r²SCAN gives C₃Hf₂Ta in P-3m1 a lowest optical phonon frequency at Γ (imaginary shown as negative) of 99.41 cm-1.
HSE (25% exact exchange, 33% in cubic BN) gives cubic BN, doped with 10^18.8 cm⁻³ Be, grown at 1700 °C with anion share 1 an acceptor energy level of 0.251 eV.
GGA-PBE gives B₆Fe₂Pr in Cmmm (remark: 4f moments left out) a maximum magnetic moment on an individual atom of 1.22 μ_B, a saturation magnetisation μ_0M_s of 0.00 T, a Fermi-level spin polarization magnitude of 0.0 % and a lowest energy among non-FM spin configurations, referenced to FM of -19 meV per magnetic atom.
SevenNet-l3i5 (machine-learned potential) predicts that Al₃CoNiPt in P4mm has a volume per atom of 12.9 A^3/atom.
r²SCAN predicts that ordered Hf₀.₂₅Ti₀.₇₅C in P4/mmm has a volume per atom of 10.8 A^3/atom.
GGA-PBE predicts that GeRb₂Se₃ in C2/m has a computed energy band gap of 1.48 eV.
r2SCAN, from the Fermi surface gives B₄Mn₂Sc in Immm an average unscreened plasma frequency of 2.90 eV.
GGA-PBE predicts that KPt₂ in Fd-3m has a volume per atom of 20.0 A^3/atom.
r²SCAN gives InMgSc₂ in Fm-3m a ρ of 4.26 g cm⁻³, an energy relative to the most stable decomposition products of 6 meV atom⁻¹, an atomisation energy per atom of 3.39 eV atom⁻¹ and a Fermi-level density of states of 0.78 per eV per atom.
r²SCAN gives In₂LuMg in I4/mmm a total magnetic moment per atom of 0.00 μB/atom.
r2SCAN+rVV10 gives GaOCl in Pca21 a volume per atom of 19.5 A^3/atom.
r²SCAN gives half-Heusler FeSbTa a ρ of 11.53 g cm⁻³, an energy relative to the most stable decomposition products of -54 meV atom⁻¹ and an atomisation energy per atom of 5.21 eV atom⁻¹.
GGA-PBE predicts that AlB2-type B₂V in P6/mmm has a computed energy band gap of 0.00 eV. Experimentally, it has a band gap of 0 eV (a metal, no gap).
r2SCAN+U predicts that Fe₇Mg₂Mn₃O₁₆ in Cm has a ρ of 4.67 g cm⁻³ and an energy relative to the most stable decomposition products of 47 meV atom⁻¹.
GGA-PBEsol predicts that AlBN₂ in P-4m2 has an elastic constant C33 of 516.2 GPa, an elastic constant C44 of 212.9 GPa, a Hill-averaged Poisson ratio of 0.228, an empirical Vickers hardness estimate of 26.94 GPa, a polycrystalline P-wave velocity of 12.23 km/s and a transverse sound velocity v_t of the polycrystalline aggregate of 7.256 km/s.
r2SCAN+rVV10, from the optical spectrum gives half-Heusler RuSbZr a plasma frequency of the Drude term of 4.09 eV.
GGA-PBE predicts that rock-salt HfC in Fm-3m (at 12 GPa) has a volume per atom of 12.0 A^3/atom.
r²SCAN gives GeK₄Si₂Te₆ in C2 a total magnetic moment per atom of 0.00 μB/atom.
PBE+D2 gives L12 Al₃Sc in Pm-3m (under 5 GPa) a lowest optical phonon frequency at Γ (imaginary shown as negative) of 241.7 cm-1.
r²SCAN predicts that Pt₃S₈Ta₂ in Pbam has a ρ of 7.43 g cm⁻³, an energy relative to the most stable decomposition products of -22 meV atom⁻¹ and an atomisation energy per atom of 5.23 eV atom⁻¹.
r²SCAN gives rocksalt NTa a −Re(ε)/Im(ε) at a wavelength of 633 nm of 4.88 and a 633 nm reflectivity of 93 %.
r2SCAN+D4 predicts that Br₆Ga₂Si in P-1 has an energy relative to the most stable decomposition products of 63 meV atom⁻¹.
r²SCAN predicts that half-Heusler IrSbTi has a formation energy from the elements of -0.96 eV atom⁻¹.
r²SCAN gives LaZn in Pm-3m a volume per atom of 26.4 A^3/atom. Experimentally, LaZn (Pm-3m) has a volume of 26.37 Å³/atom (diffraction).